Computed values

DFT-r2SCAN predicts that RbYSiO₄ in P2₁/m has a main component Vzz of the EFG tensor at Rb of 4.08 ×10²¹ V/m², a Rb-site field-gradient asymmetry parameter of 0.98, a magnitude of CQ(Rb) of 13.2 MHz, a max. NQR freq. (Rb) of 7.57 MHz, a main component Vzz of the EFG tensor at Y of 7.53 ×10²¹ V/m² and an Y-site field-gradient asymmetry parameter of 0.31. DFT-r2SCAN predicts that Pd₃Pt₂In₂ in C2/m has a N(EF) with SOC of 0.39 per eV per atom. DFT-HSE06 predicts that Ga2SeS2 in I41md has an electronic dielectric constant of 4.93, an optical refractive index of 2.22, a linear birefringence of 0.061, a sub-gap reflectivity R of 0.144 and an electronic polarizability volume of 16.5 Å³ per formula unit. DFT (LDA) gives a (100)-oriented Sn₄GeTe₅ surface in I4 (9.8 Å slab) a surface ionization energy of 4.79 eV. PET-OMat-S (machine-learned potential) predicts that Pb₅SSe₃Te in I4mm (-1.5% uniaxial deformation along [001]) (remark: without LO-TO splitting) has a highest Γ-point phonon frequency of 187 cm-1. DFT-r2SCAN predicts that Ti₃Ni₂Cu in Cmmm has a magnitude of CQ(Cu) of 7.37 MHz and a max. NQR freq. (Cu) of 3.69 MHz. vdW-DF2 predicts that Sc4AgCu2Ga in R-3m has an electronic density of states near the Fermi level (within about 0.2 eV) of 0.935 states/eV per atom. r2SCAN+D4 gives kawazulite (Bi₂Te₂Se) (+1.5% uniaxial deformation along [1-100]) a computed E_gap of 0.41 eV. As measured, unstrained Bi2Te2Se (kawazulite, rhombohedral tetradymite-type, R-3m) has a band gap of 0.3 eV (single crystal, 295 K, infrared reflectance with Kramers-Kronig analysis). DFT-r2SCAN gives LaMoPO in P4/nmm a ⟨ε2^inter⟩ (800–2500 nm) of 5.7. DFT-r2SCAN predicts that V₃GeC₂ in P6₃/mmc has an E_f of -0.54 eV atom⁻¹. DFT-r2SCAN gives Pd₈Te₂Se in C2/m an ε1 at 633 nm of -1.2 and a dielectric loss factor ε″ at 633 nm wavelength of 18. r2SCAN and r2SCAN+rVV10 gives Tl(IO₃)₃ (thallium(III) iodate) in R-3 a static k value of 14.8. DFT-r2SCAN gives K₂B₁₀O₁₄(OH)₄·H₂O in P-1 a H–O nearest-neighbor distance of 0.97 Å, a B–O nearest-neighbor distance of 1.34 Å and a K–O nearest-neighbor distance of 2.62 Å. DFT-r2SCAN gives Y₅Bi in Cmmm an elastic stiffness constant C44 of 28.8 GPa, an elastic stiffness constant C55 of 37.6 GPa and an elastic stiffness constant C66 of 34.2 GPa. r2SCAN+rVV10 predicts that CaRu2Al3 in P4/mmm has a computed E_gap of 0.00 eV. DFT-r2SCAN predicts that BaBiO(BO₃) in C2/m has a highest infrared-active longitudinal optical mode frequency of 1355 cm-1.